First-principles data

When cryolite-type sodium hexafluorogallate is calculated with DFT-r2SCAN, the atomic volume is 12 Å3/atom.
We ran DFT-r2SCAN on ZrTa2 (P-3m1) and found that its atomic volume is 19 Å3/atom.
When CdMgSSe (P3m1) is calculated with DFT-HSE06, the atomic volume is 26 Å3/atom.
We ran DFT-r2SCAN on La4RhPd3 (Pmm2) and found that its atomic volume is 25 Å3/atom.
When Cu5Au (P-62m) is calculated with DFT-r2SCAN, the atomic volume is 13 Å3/atom.
When Sc6RuSe2 (P-62m) (under an applied pressure of 12 GPa) is calculated with PET-OMat-S (machine-learned potential), the atomic volume is 18 Å3/atom.
When Mn2TiS4 (Cm) ((001) plane strained biaxially by +0.8%) is calculated with DFT-PBEsol, the atomic volume is 14 Å3/atom.
When Mn5Ru (Amm2) is calculated with DFT-PBEsol, the atomic volume is 11 Å3/atom.
We ran MACE-MPA-0 (machine-learned potential) on Y3RhZn2 (P4/mmm) and found that its atomic volume is 22 Å3/atom.
We ran BEEF-vdW on BiCu3S3 (P212121) and found that its atomic volume is 21 Å3/atom. When it is measured, the volume is 19.26 Å³/atom (diffraction).
We ran rev-vdW-DF2 on WSSe (R3m) (at 2 GPa) and found that its atomic volume is 18 Å3/atom.
We ran DFT-PBEsol on SrLaAu4Sn4 (P4mm) and found that its atomic volume is 24 Å3/atom.
We ran DFT-r2SCAN on BiAl(BO3)2 (R-3) and found that its atomic volume is 10 Å3/atom.
We ran DFT-r2SCAN on InGa3P3Sb (Pm) and found that its atomic volume is 24 Å3/atom.
When Re2AlGaSi2 (Pmma) is calculated with PET-OMAD-S (machine-learned potential), the atomic volume is 13 Å3/atom.
We ran PET-MAD-S 1.6 (machine-learned potential) on Ba6SrCa2Zn3 (Cmm2) ((001) plane strained biaxially by -1.5%) and found that its atomic volume is 42 Å3/atom.